Values from experiment

Task: give the experimental result for Sr3Sn2O7 (n=2 Ruddlesden-Popper, polar orthorhombic A21am, Cmc21, 48 atoms per cell, single crystal, A21am setting, diffraction).
Answer: unit cell volume 675.9 Å³

Task: give the experimental result for VMoO5 (P4/n, Z = 2, diffraction).
Answer: unit cell volume 186.2 Å³

Task: give the experimental result for FeH10N2OF5 (Pbcn, Z = 4, diffraction).
Answer: unit cell volume 678.7 Å³

Q: What unit cell volume has been measured for LaV2IO9 (Pbcm, 52 atoms per cell, 293 K, diffraction)?
A: 755.8 Å³.

Task: give the experimental result for Ga4Bi2O9 (Pbam, Z = 2, 293 K, diffraction).
Answer: unit cell volume 345.4 Å³

Task: give the experimental result for C5H4 (P-1, Z = 8, 143 K, diffraction).
Answer: unit cell volume 673.9 Å³

Q: What unit cell volume has been measured for Li2CuSn2 (I41/amd, 20 atoms per cell, single crystal, single-crystal X-ray diffraction)?
A: 380.2 Å³.

Task: give the experimental result for K3GaF6 (I4/m, Z = 10, diffraction).
Answer: unit cell volume 1607 Å³